trigonal CrFeNaF6 in P321 / r2SCAN+U / volume: 12.5 Å³/atom
cubic GaFeMnW in F-43m / MACE-MPA-0 (machine-learned potential) / volume: 13.1 Å³/atom
tetragonal Mg4K2Cs2SbAs3 in I4mm / hybrid DFT (HSE06) / volume: 31.1 Å³/atom
trigonal In4N3P in P3m1 / r2SCAN+D3(BJ) / volume: 17.6 Å³/atom
orthorhombic Al2RhRu2Ti in Cmmm / optB86b-vdW / volume: 13.7 Å³/atom
NiAs-type MgTe in P63/mmc / r2SCAN+rVV10 / volume: 27.3 Å³/atom; vs experiment: MgTe (P63mc): volume 32.42 Å³/atom (diffraction)
skutterudite-type NiSb3 / DFT (r2SCAN) / volume: 24.2 Å³/atom
pyrite-type PdN2 in Pa-3 / DFT (r2SCAN) / volume: 10.6 Å³/atom
tetragonal FeNb2 in P42/mnm / DFT-PBEsol / volume: 15.1 Å³/atom
rhombohedral Ba8Sb3AsI4 in R-3m / r2SCAN+rVV10 / volume: 44.2 Å³/atom
hexagonal Zr2SiC in P63/mmc / DFT (r2SCAN) / volume: 16.2 Å³/atom
tetragonal Al2InAu3 in P4/mmm / optB88-vdW / volume: 18.7 Å³/atom
monoclinic IrZrSr2O6 in C2/m, under 2 GPa pressure / DFT-PBEsol / volume: 12.7 Å³/atom
orthorhombic Sn2Zr in Fddd / DFT (r2SCAN) / volume: 22.8 Å³/atom
monoclinic Sn2Se3 in C2/m / r2SCAN+rVV10 / volume: 26.9 Å³/atom
rhombohedral Pd3Cu3Se8 in R-3m / DFT (r2SCAN) / volume: 20.1 Å³/atom